First-principles data

Compound	Space group	Method	Volume [Å3/atom]	observed
LiYS2	R-3m, No. 166	r2SCAN+rVV10	20.1	-
molybdenum ditelluride	P2_1/m, No. 11	PBE+D3(BJ)	24.2	MoTe2 (P63/mmc): volume 24.96 Å³/atom (diffraction)
NiAs-type manganese(II) selenide	P6_3/mmc, No. 194	r2SCAN+rVV10	19.4	MnSe (P63mc): volume 24.70 Å³/atom (diffraction)
TiW3	P4/mmm, No. 123	r2SCAN	15.8	-